Calculated properties

Calculations on Zn$_2$CdO$_3$ in I$\bar{4}$m2, no. 119 with DFT-PBEsol yield a G$_H$ of 28.55 GPa, a Hill-averaged Young's modulus of 79.84 GPa, a C$_{11}$ of 185.2 GPa, a C$_{12}$ of 81.04 GPa, a C$_{13}$ of 121.9 GPa and a C$_{33}$ of 156.4 GPa.
Calculations on CaCsH$_3$ in Pm$\bar{3}$m, no. 221 ((111) biaxial strain, ε = +1%) with DFT (LDA) yield a static ε$_r$ of 10.
With HSE06@PBE, we obtain for Ga2AlN3 in I-4m2 (on the lattice of In2AlN3) a computed E$_g$ of 2.1 eV. In experiments on Ga2AlN3 (alloy, P63mc), the band gap is 4.09 eV (film, photoluminescence peak).
Calculations on TiBa$_3$Ge$_2$O$_9$ in C2/c, no. 15 with hybrid DFT (HSE06) yield a computed minimum direct energy gap of 5.61 eV.
With DFT-PBEsol, we obtain for 1T-TiLiS$_2$ in P$\bar{3}$m1, no. 164 a ρλ perpendicular to the c-axis of 10.43 10⁻¹⁶ Ω m² and a ρ$_0$ × λ (∥ c) of 50.18 10⁻¹⁶ Ω m².
Calculations on Bi$_3$BaO$_5$Cl in Cm, no. 8 with hybrid DFT (HSE06) yield a computed E$_g$ of 2.9 eV.
With DFT-PBEsol, we obtain for Li$_4$HI$_3$ in Pm$\bar{3}$m, no. 221 a mean high-frequency relative permittivity of 4.309, a mean long-wavelength refractive index of 2.076 and a refractive index difference n$_e$ − n$_o$ of 0.000.
With r²SCAN, of the electrons alone, at long wavelengths, we obtain for SbS$_2$ in C2/m, no. 12 a birefringence Δn of 0.840 and a RI of 3.459.
With DFT (r2SCAN), we obtain for In$_2$Pt$_3$ in R$\bar{3}$m, no. 166 a formation energy of -0.6 eV per atom.
With DFT (r2SCAN), we obtain for a neutral Cd vacancy in Sr2CdAs2 in Cmc21 a ΔM$_{tot}$ per vacancy of 0.00 Bohr magnetons.
Calculations on InMgLa in P$\bar{6}$2m, no. 189 with DFT (r2SCAN) yield an energy relative to competing phases of -48 meV atom⁻¹ and a total DOS at the Fermi energy of 0.14 per eV per atom.
Calculations on CeFeSi2 in P21/m with DFT (r2SCAN) yield a maximum magnetic moment on an individual atom of 1.34 Bohr magnetons, a volume magnetization μ$_{0M}$ of 0.00 T, an unsigned degree of spin polarisation at E$_F$ of 0.0 % and an energetic preference for ferromagnetism over the lowest-lying alternative ordering of -169.6 meV per magnetic atom.
With r²SCAN+U, we obtain for Co$_5$Ba$_5$O$_{14}$ in C2, no. 5 a ρ$_{calc}$ of 6.06 g/cm^3 and an energy relative to competing phases of 1 meV atom⁻¹.
Calculations on spinel Rh$_2$CdO$_4$ with DFT (r2SCAN) yield a formation energy of -1.1 eV per atom.
With r²SCAN+U, we obtain for CsNiGaF6 in Imma a formation energy of -2.8 eV per atom.
Calculations on SrSbF in P4/nmm with DFT (r2SCAN) yield a solar absorptance α$_s$ (flat surface) of 38 %, a quasi-static Q$_{LSPR}$ (−ε$_1$/ε$_2$) at 633 nm of 3.97, a R at 633 nm of 66 % and a T$_{vis}$ (daylight, 10 nm thick film) of 83 %.
Calculations on tetragonal scheelite VBiO$_4$ with DFT (r2SCAN) yield a ρ$_{calc}$ of 7.06 g/cm^3, an energy relative to competing phases of -62 meV atom⁻¹ and an E$_{coh}$ of 5.17 eV per atom. Experiment gives VBiO4 (pucherite, Pbcn) a density of 6.57 g/cm³.
With DFT (r2SCAN), we obtain for Tl4NpO5 in I4/m a formation energy of -1.7 eV per atom.
Calculations on B3 AlAs (+1.6% [001] uniaxial strain, lateral dimensions fixed) with PBE+D3 yield an E$_{strained}$ − E$_{unstrained}$ of 1.944 meV atom⁻¹ and a tension-positive uniaxial stress of 1.678 GPa.
With DFT (r2SCAN), we obtain for tau-Co$_{20}$Ti$_3$B$_6$ a maximum magnetic moment on an individual atom of 1.52 Bohr magnetons, a volume magnetization μ$_{0M}$ of 0.96 T, an unsigned degree of spin polarisation at E$_F$ of 24 % and an energetic preference for ferromagnetism over the lowest-lying alternative ordering of 62 meV per magnetic atom. When Co20Ti3B6 (phase not stated) is measured, the saturation moment per atom is 0.469 μB (4.2 K, at 1.8 T).
With vdW-DF, we obtain for antifluorite Na2Se in Fm-3m (at 0.5 GPa) a V/N of 27 Å³/atom. When Na2Se (Fm-3m) at ambient pressure is measured, the volume is 26.31 Å³/atom (diffraction).
Calculations on Zr$_3$MgP$_4$ in Pm$\bar{3}$m, no. 221 with DFT (r2SCAN) yield a ρ$_{calc}$ of 4.69 g/cm^3, an energy relative to competing phases of 33 meV atom⁻¹, an E$_{coh}$ of 5.35 eV per atom and a total DOS at the Fermi energy of 0.29 per eV per atom.
With time-dependent LDA, we obtain for SiCl$_4$ in I4$_1$/amd, no. 141 an energy loss at the strongest EEL peak by time-dependent density functional theory of 20.6 eV.
Calculations on Mo$_3$Ta in Cmmm, no. 65 with DFT-PBEsol yield a bulk modulus K of 262 GPa.
With PBE+D3(BJ), we obtain for a sheet of WMo2ReS8 in Pm (1 layer) a cleavage energy E$_{cl}$ of 0.6 J m-2.
With DFT (r2SCAN), we obtain for RbScF4 in P4/mmm a formation energy of -3.9 eV per atom.
Calculations on Sr$_6$Si$_2$NH in I4/m, no. 87 with DFT (r2SCAN) yield a V/N of 27 Å³/atom.
With DFT (r2SCAN), we obtain for BaSmO(BO₃) in P6̄m2, hexagonal a ρ$_{calc}$ of 5.78 g/cm^3.
With hybrid DFT (HSE06), we obtain for NaBC in P6$_3$/mmc, no. 194 a computed minimum direct energy gap of 2.03 eV.
With r²SCAN+rVV10, we obtain for HgCsBrCl$_2$ in P3$_2$21, no. 154 a ρ$_{calc}$ of 4.93 g/cm^3, an energy relative to competing phases of 8 meV atom⁻¹ and an E$_{coh}$ of 2.51 eV per atom.
Calculations on a 2D sheet of 3R graphite (C) (N = 2 layers) with rev-vdW-DF2 yield a cleavage energy E$_{cl}$ of 0.4 J m-2.
Calculations on chalcopyrite-type SnZnSb$_2$ with DFT (r2SCAN) yield a lowest ω$_{opt}$(Γ) (< 0 if imaginary) of 49.10 1/cm.